Crystal, Symmetry, System, Method, Remark, Result, expt.
t-ZrO2, -, Pd incorporated on the Zr sublattice (Pd_Zr), DD-RSH-CAM, -, transition level ε(3+/4+) measured from the VBM 1.32 eV; transition level ε(3+/4+) measured down from the CBM 5.33 eV; transition level ε(1-/0) measured from the VBM 2.78 eV; transition level ε(1-/0) measured down from the CBM 3.88 eV; transition level ε(2-/1-) measured from the VBM 2.85 eV; transition level ε(2-/1-) measured down from the CBM 3.80 eV, -
Sr-Sn compound Sr2Sn, Pnma, "(100) facet, Sr termination above Sr and 2 Sn", DFT (r2SCAN), -, "Sr surface-atom displacement along the outward normal, referenced to the slab center -0.38 Å", -
GaAs/AlP0.9375As0.0625 heterostructure on a (110) GaAs substrate, -, -, HSE06 + SOC, -, conduction-band offset (AlP0.9375As0.0625 minus GaAs) -0.171 eV; valence-band offset (GaAs minus AlP0.9375As0.0625) 0.884 eV; calculated bandgap of GaAs 1.30 eV; calculated bandgap of AlP0.9375As0.0625 2.02 eV, -
silver lead neptunium oxide AgPb2NpO8, C2/m, -, hybrid DFT (HSE06), -, calculated E_gap 0.87 eV, -
titanium molybdenum carbide Ti2MoC2, C2/m, -, DFT (r2SCAN), -, ΔE_f -0.66 eV per atom, -
ordered Ga0.25Al0.75As, P-43m, -, DFT (r2SCAN), -, splitting of the top two valence bands 0.00 eV, -
cesium vanadium oxide Cs3VO4, P21/m, -, DFT (r2SCAN), -, mass per unit volume 4.59 g/cm³; E_coh per atom 4.61 eV per atom, -
Ta-Mo-Pt compound Ta4Mo3Pt, Pmmm, -, DFT (r2SCAN), -, "resistivity × MFP, worst axis 13.7 ×10⁻¹⁶ Ω m²", -
YI3, P63/m, -, DFT-PBEsol, -, atomic volume 40.6 Å3/atom, "YI3 (R-3): volume 42.23 Å³/atom (293 K, diffraction)"
TaCl4, C2/m, holes, HSE06 + SOC, "The holes are so heavy that they may hop rather than move in bands, which the calculation assumes", Seebeck coefficient α for a doping density of 1e+18/cm³ at 600 K 776 μV K⁻¹; Seebeck coefficient α for a doping density of 1e+19/cm³ at 600 K 577 μV K⁻¹; Seebeck coefficient α for a doping density of 1e+20/cm³ at 600 K 378 μV K⁻¹; Seebeck coefficient α for a doping density of 1e+21/cm³ at 600 K 169 μV K⁻¹, -
strontium magnesium silicide SrMgSi, Pnma, electrons in the conduction band, r2SCAN + SOC, "The undoped crystal's own electrons and holes change the coefficient by 10 μV/K or more up to 10¹⁸ per cm³ at 300 K, up to 10¹⁹ at 600 K and up to 10²⁰ at 900 K, and the second set's often at heavier doping and lower temperature too. Those values hang on the gap, and on giving electrons and holes the same relaxation time. r2SCAN usually makes a gap too narrow. HSE06 gives these bands a gap of 0.35 eV", maximum S²σ/τ at 300 K for abs(S) ≥ 100 μV/K 5.3 ×10¹⁰ W/(m K² s); maximum S²σ/τ at 600 K for abs(S) ≥ 100 μV/K 40 ×10¹⁰ W/(m K² s), -
sodium lanthanum plutonium oxide Na2LaPuO6, P21/c, -, DFT (r2SCAN), -, shortest Pu–O bond length 1.99 Å; shortest La–O bond length 2.36 Å; shortest Na–O bond length 2.37 Å, -
wurtzite CuH, -, -, DFT-PBEsol, -, incompressibility 128 GPa, "bulk modulus 72.5 GPa (298 K, DAC XRD compression)"
orthorhombic OsB2, -, -, HSEsol, -, atomic volume 8.9 Å3/atom, volume 9.14 Å³/atom (diffraction)
"CsCl-type HoHg(111)/SiC(100) (F-43m) interface, lattice match 4", -, -, r2SCAN+rVV10 with HSE06 band edges, this method failed a lab check: a barrier's change between two metals on one substrate; 4f levels left out, n-type Schottky barrier 1.22 eV; p-type Schottky barrier 1.00 eV, -
Co-Pd compound Co4Pd, R-3m, -, DFT-PBEsol, -, ΔE_f 0.09 eV per atom, -